Values from experiment

formula & method & volume of the unit cell [Å³] \\
\hline
Ba2HgS5 (Pnma, 32 atoms per cell, 293 K, diffraction) & experiment & 885 \\
AuCd (CsCl type (B2), Pm-3m, Z = 1, 670 K) & experiment & 38 \\
NaNbO3 (cubic, Pm-3m, 5 atoms per cell, powder, HR-TEM) & experiment & 60 \\
MnSe (Fm-3m, Z = 4, single crystal, single-crystal X-ray diffraction at room temperature) & experiment & 163 \\
Tl2O3 (Ia-3, 80 atoms per cell, diffraction) & experiment & 1170 \\
TiRh (P4/mmm, Z = 1, diffraction) & experiment & 29 \\
Al2S3 (P61, Z = 6, single crystal, X-ray diffraction) & experiment & 637 \\
Gd6FeBi2 (P-62m, 9 atoms per cell, 230 K, diffraction) & experiment & 256 \\
La10Se14O (I41/acd, Z = 8, 293 K, diffraction) & experiment & 5340 \\
Nd(OH)3 (hexagonal, P63/m, 14 atoms per cell) & experiment & 134 \\
K2CrO4 (Pnma, Z = 4, diffraction) & experiment & 471 \\
Cr3Ga (Cr3Si type, Pm-3n, 8 atoms per cell) & experiment & 100 \\
Ca2Al9Pt3 (Cmcm, 56 atoms per cell, 293 K, diffraction) & experiment & 946 \\
Sm3OsO7 (Cmcm, Z = 4, diffraction) & experiment & 592 \\
BeO (wurtzite, P63mc, Z = 2) & experiment & 28 \\
UAl3 (AuCu3 type, Pm-3m, 4 atoms per cell, given as U-U distance) & experiment & 79 \\
TbNiAl (P-62m, Z = 3, 300 K, powder XRD) & experiment & 165 \\
AgC5N2H8Br2 (P21/c, 72 atoms per cell, 291 K, diffraction) & experiment & 912 \\
CuH3NCl (I213, Z = 8, 146 K, diffraction) & experiment & 596 \\
LiCoO2 (HT, alpha-NaFeO2 type, R-3m, hexagonal axes, 12 atoms per cell) & experiment & 97 \\
Mg2Th (C15 Cu2Mg type, Fd-3m, Z = 8, high-temperature phase) & experiment & 629 \\
Nd2Fe15Co2 (Th2Zn17 type, R-3m, hexagonal axes, 57 atoms per cell, XRD Rietveld refinement) & experiment & 794 \\
Fe2Nb (MgZn2 type, P63/mmc, 12 atoms per cell, inclusions in sintered Nd-Fe-B magnet) & experiment & 158 \\
FeH7SO8 (P-1, Z = 4, 296 K, diffraction) & experiment & 680 \\
Ba2NiMoO6 (Fm-3m, Z = 4, 295 K, neutron powder diffraction) & experiment & 520 \\
KYb3F10 (γ, Fm-3m, Z = 8, powder diffraction) & experiment & 1490 \\
ZrNi5 (F-43m, 24 atoms per cell, powder, X-ray diffraction) & experiment & 302 \\
Li6CuB4O10 (P1, Z = 1, 153 K, diffraction) & experiment & 198 \\
SiO2 (β-cristobalite, Fd-3m, Z = 8, 673 K) & experiment & 363 \\
Ni3In2Se2 (R-3m, hexagonal axes, Z = 3, 293 K, X-ray diffraction) & experiment & 360 \\
Sr2Cr2H2OF10 (Cmce, 136 atoms per cell, 295 K, diffraction) & experiment & 1650 \\
H9C3N (Pbcn, 104 atoms per cell, 150 K, diffraction) & experiment & 868 \\